{"compound": "Ba-Ni-Ir-In compound Ba2NiIrIn4", "space_group": "Amm2", "method": "DFT-r2SCAN", "unscreened plasma energy of free electrons [eV]": 3.48, "least unscreened plasma energy over polarisations [eV]": 3.08, "lowest plasmon [eV]": 10.72, "plasmonic quality −ε1/ε2 at 633 nm": 0.32, "sunlight absorbed by an opaque piece [%]": 43, "daylight through a 10 nm film [%]": 38}
{"compound": "scandium hafnium hydride (Sc2HfH6)", "space_group": "P-3m1", "method": "r2SCAN+D4", "shear modulus [GPa]": 73, "Young's modulus [GPa]": 183}
{"compound": "strontium zirconium oxide (Sr2Zr3O8)", "space_group": "C2/m", "system": "Al at the Zr position (Al_Zr), at (0, 0, 0), Wyckoff 2a", "method": "r2SCAN with HSE06 band edges", "remark": "further charges may be stable", "unpaired electrons (charge +1)": 0.00, "unpaired electrons (charge 0)": 1, "unpaired electrons (charge -1)": 0.00}
{"compound": "Li2Pb2CuB4O10", "space_group": "C2/c", "method": "r2SCAN+U", "field gradient Vzz (Cu) [×10²¹ V/m²]": -9.92, "field gradient's asymmetry (Cu)": 0.14, "quadrupole coupling size (Cu) [MHz]": 52.8, "highest NQR line (Cu) [MHz]": 26.5}
{"compound": "hafnium zirconium niobium oxide (HfZr2NbO)", "space_group": "P4/mmm", "method": "DFT-r2SCAN", "mean Bader charge (Hf) [e]": 0.76, "mean Bader charge (Zr) [e]": 0.95, "mean Bader charge (Nb) [e]": -1.11, "mean Bader charge (O) [e]": -1.56}
{"compound": "Li-Mg-Al compound Li3MgAl8", "space_group": "P3m1", "method": "DFT-r2SCAN", "net moment [μB/atom]": 0.00}
{"compound": "beta-CsBiS2", "space_group": "P21/c", "system": "at 300 K", "method": "r2SCAN+rVV10", "median free path (heat carriers) [nm]": 6.5, "median speed (heat carriers) [km/s]": 1.3, "median lifetime (heat carriers) [ps]": 4.7}
{"compound": "K2N2SO5", "space_group": "Pnma", "method": "DFT-r2SCAN", "volume [Å³/atom]": 14.1, "experiment": "volume = 14.21 Å³/atom (293 K, diffraction)"}